DFT results

Ca2HgZnS4 (space group I-42m) / r2SCAN+rVV10 / V/N: 26 Å³ per atom
Cs₂LiAlCl₆ (space group Fm-3m, cubic), at 1 GPa / r2SCAN / V/N: 25 Å³ per atom
CsAg (space group R-3m, rhombohedral) / r2SCAN+rVV10 / V/N: 50 Å³ per atom
FrCoAlF6 (space group Imma) / r2SCAN+U / V/N: 15 Å³ per atom
Bi₁₂SnO₂₀ (space group I23, cubic), -2.4% strain applied along the [111] axis / r2SCAN / V/N: 16 Å³ per atom
Y₂TiPt₃Ge₄ (space group P-4m2, tetragonal) / r2SCAN / V/N: 19 Å³ per atom
Ba₂AuCu₂ (space group R-3m, rhombohedral) / SOGGA / V/N: 31 Å³ per atom
BaMn(PO₄)ClF (space group P2₁/c, monoclinic) / r2SCAN+U / V/N: 15 Å³ per atom
Cs₆TaNbTe₈ (space group P-43m, cubic) / PBEsol / V/N: 46 Å³ per atom
Ag₁₀CoNi (space group I4/mmm, tetragonal) / r2SCAN / V/N: 16 Å³ per atom
LaZrAs (space group P4/nmm) / PBEsol / V/N: 24 Å³ per atom
LaAuGa2 (space group R-3m) / PET-OMAD-S (machine-learned potential) / V/N: 21 Å³ per atom
SrPd₂SiAs (space group I4mm, tetragonal) / r2SCAN / V/N: 19 Å³ per atom
C8H6S2 (space group P21/c) / r2SCAN+rVV10 / V/N: 11 Å³ per atom [lab value: volume = 11.00 Å³/atom (100 K, diffraction)]
CsKAuAs (space group P2₁/m, monoclinic), at 2 GPa / PBEsol / V/N: 29 Å³ per atom
Rb₃Mg₂PaO₆ (space group C2/m, monoclinic) / r2SCAN / V/N: 15 Å³ per atom
CsRb2Br3 (space group P-3m1) / r2SCAN+rVV10 / V/N: 42 Å³ per atom
Sr5Nb4O15 (space group P-3c1) / r2SCAN / V/N: 13 Å³ per atom [lab value: volume = 13.30 Å³/atom (293 K, diffraction)]
ThZr6Ni7In3PbBi3 (space group R3) / r2SCAN+rVV10 / V/N: 20 Å³ per atom
CoRhBi (space group Cmcm, orthorhombic), spin-paired calculation / r2SCAN+rVV10 / V/N: 17 Å³ per atom
NaHS (space group P2₁/m, monoclinic) / SevenNet-l3i5 (machine-learned potential) / V/N: 17 Å³ per atom
Na₂Co₃Cl₈ (space group R-3m, rhombohedral) / r2SCAN+U / V/N: 23 Å³ per atom
CdPSeTe₂ (space group C2/m, monoclinic) / PBEsol+D3(BJ) / V/N: 26 Å³ per atom
In₃GaP₃As (space group Pm, monoclinic), ε_biax = -2.25% in the (001) plane / TM (remark: doubtful: the cell isn't fully relaxed) / V/N: 24 Å³ per atom
HgCd₃Se₄ (space group P-43m, cubic) / HSE06 / V/N: 29 Å³ per atom
LaO₂ (space group C2/m, monoclinic) / WC / V/N: 15 Å³ per atom
Ti2CuGe (space group P4/mmm), +0.5% biaxial strain in the (001) plane / r2SCAN+rVV10+SOC / V/N: 15 Å³ per atom
Mg4Pd2Ag (space group R-3m) / r2SCAN / V/N: 18 Å³ per atom
TiRuAl (space group Amm2, orthorhombic), +1.5% strain applied along the [001] axis / rev-vdW-DF2 / V/N: 16 Å³ per atom
Zn₄SSe₃ (space group Amm2, orthorhombic), -1% strain applied along the [010] axis / Stillinger-Weber (force field) / V/N: 22 Å³ per atom
Mo₃Cr₂ (space group P4/mmm, tetragonal), -1.2% strain applied along the [001] axis / PBEsol / V/N: 14 Å³ per atom
Hf₂TiN₃ (space group P6₃/mmc, hexagonal) / r2SCAN / V/N: 11 Å³ per atom